Computed values

- Zn₉Ir₂Y₃ (Immm): r²SCAN (remark: metallic, and in good metals electrons carry most of the heat) B/G 2.51, longitudinal acoustic velocity 4.26 km/s, shear sound velocity 2.18 km/s, average elastic wave velocity vm 2.44 km/s, Debye temp. 281 K, amorphous limit of the lattice thermal conductivity 0.72 W m-1 K-1
- Mo₂W₃Nb₂ (R3̄m), W_Nb (q = 0), vs. pure elements, 28 atoms/cell: SevenNet-0 (machine-learned potential) formation energy E_f 0.51 eV
- Fe3RhIr2 (Cmmm): r²SCAN relative change in magnetic moment per unit volumetric strain, (dM/M)/(dV/V) 0.42, bulk modulus B 243 GPa
- Ni₅Sc₁₂Sb (Immm): r²SCAN n(Sc 3d) per atom summed over filled states 1.9, centre of gravity of the occupied Sc 3d states with respect to the Fermi energy -1.52 eV, n(Ni 3d) per atom summed over filled states 8.9, centre of gravity of the occupied Ni 3d states with respect to the Fermi energy -2.32 eV, n(Sb 5s) per atom summed over filled states 1.6, centre of gravity of the occupied Sb 5s states with respect to the Fermi energy -10.29 eV
- Zr₅ScN₆(101̄) surface (C2/m): r²SCAN surface energy σ 1.59 J/m²
- Al₄InSb₅ (Imm2), 600 K: r2SCAN+rVV10 lattice contribution to the thermal conductivity parallel to a 10 W m-1 K-1, κph ∥ b 7.1 W m-1 K-1, phonon thermal conductivity parallel to c 8.0 W m-1 K-1
- MnPS₃ (manganese thiophosphate) (C2/m): r2SCAN+rVV10 F_vib(50 K) 48 meV per atom, F_vib(100 K) 45 meV per atom, F_vib(200 K) 31 meV per atom, F_vib(600 K) -102 meV per atom, F_vib(1000 K) -305 meV per atom
- Ta₆MnC₃S₆ (C2/m): r²SCAN modulus of rigidity 68.5 GPa, elastic modulus 169 GPa, negative ratio of transverse to axial strain 0.23, ρ_calc 9.03 g/cm^3, bulk modulus B 98.2 GPa, A^U 1.1
- Zn₄Rh₃Mn (P4/mmm): r²SCAN hyperbolic spectral bandwidth Δ(ħω) 0.00 eV, average interband ε₂ between 800 and 2500 nm 29
- 4H-carborundum, P_C–Hᵢ pair: HSE06 E_bind (energy released on pairing) for (P_C–Hᵢ) (q = +2) formed from P_C (q = +1) + Hᵢ (q = +1) -0.34 eV, E_bind (energy released on pairing) for (P_C–Hᵢ) (q = 0) formed from P_C (q = +1) + Hᵢ (q = -1) 0.93 eV
- Ga₂Ir₃Sr (P6/mmm): PET-OMat-S (machine-learned potential) elastic constant C44 75.44 GPa, Poisson's ratio νH in the Hill approximation 0.302, vL (polycrystal) 4.421 km/s, vt (polycrystal) 2.354 km/s, Debye temperature from elastic wave velocities 298.3 K
- Ir₂Si(010) (Pnma)/CdZnTe₂(100) (P4̄m2) [zincblende (110)] junction: r2SCAN+rVV10 (remark: this method failed a lab check: work of separation) work of separation W_sep 1.73 J/m²
- LiYCuIn (F-43m): r²SCAN Bader partial charge averaged over Li sites 0.83 e, Bader partial charge averaged over Y sites 1.46 e, Bader partial charge averaged over Cu sites -1.14 e, Bader partial charge averaged over In sites -1.15 e
- Ti₃La₂O₉ (C2/m), mobile holes (h⁺): HSE06 + SOC highest power factor normalised by the relaxation time at 300 K 24 ×10¹⁰ W/(m K² s), highest power factor normalised by the relaxation time at 600 K 40 ×10¹⁰ W/(m K² s), highest power factor normalised by the relaxation time at 900 K 48 ×10¹⁰ W/(m K² s)
- Ni₆Y₁₂P (Im3̄): r²SCAN EFG tensor eigenvalue Vzz for Y -5.72 ×10²¹ V/m², asymmetry parameter η of the Y EFG tensor 0.70, EFG tensor eigenvalue Vzz for Ni 7.24 ×10²¹ V/m², asymmetry parameter η of the Ni EFG tensor 0.95, magnitude of e²qQ/h at the Ni site 28.3 MHz, highest zero-field quadrupole resonance frequency of the Ni nuclei 16.1 MHz
- Bi₃SbSe₂Te₄ (R3m): evGW0@r2SCAN calculated Eg^dir 0.802 eV
- Cd₃MgSeTe₃ (Pmm2), +2% uniaxial deformation along [010]: r²SCAN lowest zone-centre optic mode frequency (negative when imaginary) 33.38 cm^-1, one-third of the trace of the high-frequency dielectric tensor 6.624, direction-averaged n(0) 2.574
- CaCO₃ (calcium carbonate) (P1̄): r²SCAN ρ_calc 2.77 g/cm^3, E_hull (compound itself excluded from the hull) 7 meV per atom, cohesive energy 6.07 eV per atom; vs lab value: CaCO3 (R-3c): cohesive energy = 2849.3 kJ/mol, or 5.9062 eV per atom (298.15 K, enthalpy of atomisation at 298 K); CaCO3 (calcite, R-3c): density = 2.72 g/cm³ (from specific gravity)
- VNb₆Rb₂Cl₁₈ (R3̄): r2SCAN+U band-gap shift per unit pressure -7.5 meV/GPa, calculated band gap volume deformation potential 0.22 eV, calculated direct-gap volume deformation potential aV 0.10 eV, relative change in magnetic moment per unit volumetric strain, (dM/M)/(dV/V) -0.02, bulk modulus B 29.0 GPa
- Ga₃In₅As₈ (P3m1), As_Ga (q = 0), vs. pure elements, 32 atoms/cell: HSE06 (remark: doubtful: it includes the strain energy of another functional's geometry) formation energy E_f 2.13 eV
- AlGaF₆ (R3̄), Hᵢ, optimal growth conditions for forming the defect: r2SCAN with HSE06 band edges E_form at the VBM (q = +1) -3.54 eV, E_form at the VBM (q = 0) 3.56 eV, E_form at the VBM (q = -1) 10.10 eV
- CsTlBr₄ (cesium tetrabromothallate) (P2₁2₁2₁): r2SCAN+rVV10 hull distance 4 meV per atom, cohesive energy 2.64 eV per atom, ρ_calc 4.95 g/cm^3, ΔHf (incl. SOC) -1.120 eV per atom
- SrRaSTe (R3m): r²SCAN lowest zone-centre optic mode frequency (negative when imaginary) 67.36 cm^-1, one-third of the trace of the high-frequency dielectric tensor 4.884, direction-averaged n(0) 2.210, signed birefringence (nε − nω) 0.001
- CoMn₂B₂ (Cmmm): r²SCAN lowest zone-centre optic mode frequency (negative when imaginary) 238.7 cm^-1
- VAgAu4 (Pmmm): r²SCAN bare plasma frequency ωpl 3.94 eV, √⟨v_F²⟩ 4.79 ×10⁵ m/s, ρ0λ product 16.9 ×10⁻¹⁶ Ω m², smallest principal plasma frequency 3.79 eV, max. plasma freq. 4.13 eV, product of bulk resistivity and mean free path (ρ0λ) along the optimal axis 14.1 ×10⁻¹⁶ Ω m²
- Sc (P63/mmc): r²SCAN volume per atom 25.0 Å³/atom; vs lab value: Sc (Fm-3m): volume = 23.41 Å³/atom (diffraction)
- Tl₃Cs₂Br₅ (C2/m): r2SCAN+rVV10 hull distance 53 meV per atom, cohesive energy 2.95 eV per atom, ρ_calc 5.27 g/cm^3, ΔHf (incl. SOC) -1.293 eV per atom
- Ga₈PAs₇ (Fmm2), As_Ga (q = 0) (site 2 of 4), vs. pure elements, 32 atoms/cell: optPBE-vdW (remark: doubtful: it includes the strain energy of another functional's geometry) formation energy E_f 2.25 eV
- SrTiO₃ (strontium titanium trioxide) (R3̄c), Tiᵢ: r2SCAN with HSE06 band edges (remark: further charges may be stable; By its imaginary polar vibration the perfect crystal would distort at 0 K, and these numbers are for the undistorted form) unpaired-spin count for q = +4 0.00, unpaired-spin count for q = +3 1
- X1-neodymium oxyorthosilicate: r²SCAN rms vibrational amplitude of Nd in the a direction at 298 K 0.069 Å, Nd rms displacement from equilibrium along b, ⟨u_b²⟩^(1/2), at 298 K 0.075 Å, root-mean-square displacement of neodymium along the c axis at 298 K 0.062 Å, rms vibrational amplitude of Si in the a direction at 298 K 0.062 Å, Si rms displacement from equilibrium along b, ⟨u_b²⟩^(1/2), at 298 K 0.073 Å, root-mean-square displacement of silicon along the c axis at 298 K 0.064 Å
- Y₄N₃ (R3̄m): GGA-PBEsol ρ_calc 5.59 g/cm^3, E_hull (compound itself excluded from the hull) 1 meV per atom, DOS at EF 0.20 per eV per atom
- Np₂N (P3̄m1), recoil-free γ-ray resonance absorption by neptunium-237: r²SCAN Np Mössbauer isomer shift with respect to NpAl₂ 4 mm/s